crystal	space group	system	theory	remark	result	measured
AuBi2Gd6	P-62m, #189	-	DFT-r2SCAN	-	volume 29.7 Å³ per atom	-
CaP2Zn2	P-3m1, #164	temperature: 600, doping: 21	scattering in proportion to the density of states in r²SCAN with spin-orbit coupling	-	Seebeck coefficient with 10²¹ electrons per cm³ at 600 K, with scattering in proportion to the density of states -41 μV/K; Seebeck coefficient with 10²¹ holes per cm³ at 600 K, with scattering in proportion to the density of states 28 μV/K	-
Cs2F6Sn	P-3m1, #164	-	DFT-r2SCAN	-	electronic permittivity by r2SCAN 2.14	-
CrPbSe2	Cmcm, #63	-	DFT-r2SCAN	-	energy of formation -0.55 eV per atom	-
AgAu2Sn	P-6m2, #187	-	DFT (LDA)	-	energy of formation -0.01 eV per atom	-
3R-CuInO2	-	-	DFT-HSE06	-	calculated band gap 1.64 eV	-
cubic Na3SbSe4	-	-	DFT-r2SCAN	-	electronic permittivity 5.28; lowest optical vibration at Γ 55 cm⁻¹; highest vibration at Γ, with the longitudinal shift 266 cm⁻¹; mean frequency of the polar vibrations 66 cm⁻¹	-
CoF6Fe	R-3, #148	-	DFT-PBE	-	net moment 0.12 μB per atom	-
CsLuO2	P4/nmm, #129	-	DFT-PBE	-	density 6.50 g/cm³; energy above competing phases 8 meV/atom; cohesive energy 5.37 eV/atom	CsLuO2 (phase not stated): density = 7.8 g/cm³
FeCoNiP	I-4	-	DFT-r2SCAN	-	volume 10.9 Å³ per atom	-
InNaSe2	R-3m, #166	-	r²SCAN+D4	-	volume 23.7 Å³ per atom	volume = 23.79 Å³/atom (diffraction)
InSe	-	sheet, two layers, parallel, Se over Se	r²SCAN+rVV10	-	binding energy of the two layers 0.132 J/m²	-
Ag	-	(001) biaxial strain, ε = -0.75%	DFT-r2SCAN	-	volume 17.2 Å³ per atom	unstrained Ag (Fm-3m): volume = 17.06 Å³/atom (diffraction)
ZnBr3Cl	C2/c	-	r²SCAN+rVV10	-	volume 31.0 Å³ per atom	-
Ba2NdNbO6	C2/m	-	DFT-r2SCAN	-	density 6.36 g/cm³; energy above competing phases -30 meV/atom	Ba2NdNbO6 (Fm-3m): density = 6.534 g/cm³
AlSb	F-43m	+3% uniaxial strain along [001]	DFT-PBEsol	doubtful	static permittivity 13.6	unstrained AlSb (F-43m): static permittivity = 11 (300 K)